Computed values

Na2ZnGaH2 (space group #160) by PBEsol, harmonic, at constant volume -> PBEsol harmonic phonon heat capacity C_V at 298 K 116.4 J/(mol K)
α-calcium (Ca), under 1.5 GPa by DFT (PBEsol) (remark: doubtful: the smearing may have much effect on the result) -> orientation-averaged linear thermal expansion coefficient α_L(300 K) 15.28 ppm/°C, Grüneisen γ(300 K) 0.924, C_P(T = 300 K) 25.29 J/(mol K) [measured: Ca (Fm-3m) at ambient pressure: linear thermal expansion coefficient = 22.3 10⁻⁶/K (298 K, CRC Handbook value), heat capacity = 25.9 J/(mol K) (298 K); Ca (fcc, Fm-3m) at ambient pressure: Grüneisen parameter = 1.14]